Simulation summary

At the PBE+U linear response level, ZnCoSe2 (I-42d) (transition: Néel) shows a Weiss constant θ from linear-response Jij of -285 K, a spin-wave bandwidth (linear response) of 50 meV and a spin-wave speed c from linear-response exchange parameters of 21.1 km s⁻¹.
At the DFT-r2SCAN level, ClEu2P2Sc (#164) shows a theoretical VBM–CBM gap of 0.00 eV.
When Ti (hcp, P63/mmc) is measured, the electron–phonon coupling constant is 0.38. According to DFT-r2SCAN, titanium (#225) has an EPC constant λ of 1.121 and an electron mean free path at 300 K of 1.704 nm.
In experiments on CoMnP (Pnma), the volume is 11.63 Å³/atom (diffraction). At the PET-OMat-S (machine-learned potential) level, CoMnP (#62) shows an atomic volume of 11.3 Å^3/atom.